{"compound": "AuCu3-type Tl3Y", "space_group": "Pm-3m, no. 221", "method": "DFT-PBEsol", "density ρ [g/cc]": 11.41, "mean NN distance [Å]": 3.306, "lattice parameter a [Å]": 4.675, "Y-site bond length averaged over the 12 nearest neighbours [Å]": 3.306, "measured": "a = 4.68 Å (diffraction)"}
{"compound": "RhCoLaP2", "space_group": "I-4m2, no. 119", "method": "DFT-r2SCAN", "magnitude of the Co quadrupole coupling constant [MHz]": 5.50, "Co NQR frequency ν_NQR (highest line) [MHz]": 1.18, "electric field gradient Vzz at Rh [×10²¹ V/m²]": 0.86, "ηQ(Rh)": 0.30, "electric field gradient Vzz at P [×10²¹ V/m²]": 1.06, "ηQ(P)": 0.45}
{"compound": "C7H5IO2", "space_group": "P2_1, no. 4", "method": "vdW-DF", "calculated minimum direct band gap [eV]": 2.263}
{"compound": "NbKO3", "space_group": "Amm2, no. 38", "method": "DFT-r2SCAN", "E_hull [meV atom⁻¹]": 0.0, "cohesive energy (E_coh) [eV/atom]": 5.94, "density ρ [g/cc]": 4.59, "measured": "density = 4630 kg/m³ (single crystal)"}
{"compound": "Sn2Rh3RuFe2", "space_group": "Pn-3m, no. 224", "method": "DFT-r2SCAN", "total magnetic moment per atom [Bohr magnetons per atom]": 1.0}
{"compound": "GaAuO3", "space_group": "Cmmm", "method": "DFT-PBEsol", "heat of formation [eV/atom]": -1.0}
{"compound": "Rh12La2Si7", "space_group": "P-6, no. 174", "method": "DFT-r2SCAN", "lightness (L*)": 79, "a* value": 0.00, "b* (CIELAB color)": 4, "C*": 4}
{"compound": "double perovskite OsCuSr2O6", "method": "DFT-r2SCAN", "shortest Os–O bond length [Å]": 1.91, "shortest Cu–O bond length [Å]": 1.96, "shortest Sr–O bond length [Å]": 2.60}